Simulation summary

r2SCAN meta-GGA gives Sr5(PO4)3Cl in P63/m (at 300 K) a wavenumber below which vibrational modes carry 50% of the heat current of 41 cm-1 and a wavenumber below which vibrational modes carry 90% of the heat current of 139 cm-1.
r2SCAN+rVV10 predicts that IrNb₄Se₁₀ in P1̄, no. 2 has a bandgap calculated with spin–orbit coupling (SOC) of 0.00 eV.
r2SCAN+rVV10, against HSE06's band edges predicts that v_Te in BiInTe in Pnma, no. 62 has an acceptor ionisation energy (E_A − E_V) of 0.62 eV and a min(E_T − E_V, E_C − E_T) for the deepest defect level of 0.36 eV.
r2SCAN meta-GGA gives AgAu₇Ga₃ in C2/m, no. 12 a DOS at E_F of 0.30 per eV per atom.
r2SCAN meta-GGA gives Mg₇₀Ag₁₅Cu₁₅ glass (remark: a learned potential made the glass) a harmonic heat capacity at 500 K of 0.570 J/g·K and a harmonic heat capacity at 600 K of 0.574 J/g·K.
r2SCAN meta-GGA gives La3N2Se in P-3m1 a formation energy per atom of -1.8 eV/atom.
HSE06 hybrid DFT gives P_Si in Si(CN₂)₂ in Pn3̄m, no. 224 (remark: The perfect crystal gains by a distortion that a defect or a carrier set off in another calculation, so it is probably unstable at 0 K, and these numbers are for the undistorted form) a trap level E_t − E_v (+/−) of 3.48 eV and a trap depth E_c − E_t (+/−) of 2.09 eV.
Measurements on unstrained ZrSiO4 (I41/a) find a volume of 10.09 Å³/atom (diffraction). rigid-ion Morse (force field) gives reidite (ZrSiO₄) (+2.4% biaxial strain in the (001) plane) a volume of 10 Å³/atom.